Simulation summary

Compound & Space group & System & Functional & Volume [A^3/atom] & experiment \\
\hline
LiH & F$\bar{4}$3m & - & PBE & 10 & LiH (Fm-3m): volume = 8.16 Å³/atom (diffraction) \\
cubic Na$_3$SbSe$_4$ & - & +1.5% biaxial strain in the (001) plane & revPBE & 30 & unstrained Na3SbSe4 (I-43m): volume = 26.38 Å³/atom (diffraction) \\